Simulation summary

Q: What does r²SCAN give for RbAs2F7 (space group C2/c)?
A: The calculated density is 3.66 g cm⁻³, the energy relative to competing phases is 32 meV atom⁻¹ and the atomisation energy per atom is 3.69 eV atom⁻¹.

When KF (Fm-3m) is measured, the volume is 19.11 Å³/atom (diffraction).
Q: What does PBEsol give for KF (space group Fm-3m, no. 225)?
A: The cell volume per atom is 18.5 Å^3/atom.

As measured, unstrained ZnO (wurtzite, P63mc) has a hole mass of 0.59 m_e.
Q: What does GLLB-SC give for ZnO (+2.4% equibiaxial strain in (0001))?
A: The directionally averaged hole effective mass (harmonic mean) is 0.646 m_e.

Q: What does PBEsol give for BeZnS2 (space group P-4m2, no. 115) (-3.6% [100] uniaxial strain)?
A: The unit-cell edge length c is 5.246 Å, the calculated density is 3.530 g cm⁻³, the average nearest-neighbor distance is 2.152 Å, the shortest Zn–neighbor distance in the first coordination shell is 2.285 Å, the largest Zn–ligand distance in the first coordination shell is 2.292 Å and the average Poisson strain is 0.908 %.

Task: estimate the PET-OMat-S (machine-learned potential) result for TaRe2 (space group P-3m1, no. 164).
Answer: lowest optical phonon frequency at Γ (imaginary shown as negative) 130.0 1/cm

Q: What does r²SCAN give for ScTi3S6 (space group Cmc21)?
A: The calculated direct gap Eg^dir is 0.24 eV.

Q: What does PBE give for LaRe3B2 (space group P6/mmm, no. 191)?
A: The net magnetic moment μ is 0.00 μB/atom.

Task: estimate the r²SCAN result for LiNiSb (space group P-43m, no. 215).
Answer: net magnetic moment μ 0.00 μB/atom

Task: estimate the PBE result for La2MgPdO6 (space group P2_1/c, no. 14).
Answer: net magnetic moment μ 0.00 μB/atom

Experiment gives Na2S (Fm-3m) a volume of 23.39 Å³/atom (diffraction).
Task: estimate the PET-OMat-S (machine-learned potential) result for antifluorite Na2S (space group Fm-3m, no. 225).
Answer: cell volume per atom 23.6 Å^3/atom

Q: What does r²SCAN give for TiGaGe (space group I41/amd)?
A: The cell volume per atom is 15.8 Å^3/atom.

Q: What does PBEsol give for NiAs-type NiBi?
A: The elastic tensor component C13 is 83.19 GPa, the elastic tensor component C33 is 155.9 GPa, the elastic tensor component C44 is 56.20 GPa, the polycrystalline Poisson's ratio ν (Hill average) is 0.317, the speed of sound (longitudinal, polycrystalline) is 3.738 km/s and the aggregate shear-wave velocity VS is 1.937 km/s.